1. w-boron nitride: HSE06 hybrid DFT calculated least direct gap 10.01 eV, density 3.53 g/cm³, energy above competing phases 59 meV/atom [lab value: density = 3.487 g/cm³ (wurtzite); BN (hexagonal (layered), P63/mmc): smallest direct gap = 6.42 eV (film, 300 K, photocurrent excitation spectroscopy)]
2. rocksalt niobium monocarbide: r2SCAN meta-GGA bulk modulus 313 GPa [lab value: bulk modulus = 300 GPa (room-temperature experiment of Brown et al. 1966)]
3. B1 sodium fluoride: r2SCAN+D4 mean electron mass 0.57 electron masses
4. ScAlN2 (space group P3m1), +1.2% biaxial strain in the (0001) plane: HSE06 hybrid DFT calculated smallest direct gap 4.414 eV
5. K2MoO6Zr (space group Fm-3m): r2SCAN meta-GGA (remark: without LO-TO splitting) top optical phonon 882 cm⁻¹
6. InVNAs (space group R3m): LAK (remark: doubtful) density of states within about 0.2 eV of the Fermi level 0.686 states/eV per atom, mean Fermi velocity 4.272 10⁵ m/s
7. MnNbO4 (space group P21/c): r2SCAN meta-GGA volume 11.2 Å³ per atom
8. TiPtGa (space group P63/mmc): r2SCAN+rVV10 density 11.45 g/cm³, energy above competing phases 12 meV/atom, cohesive energy 5.59 eV/atom, states at Fermi level 0.43 per eV per atom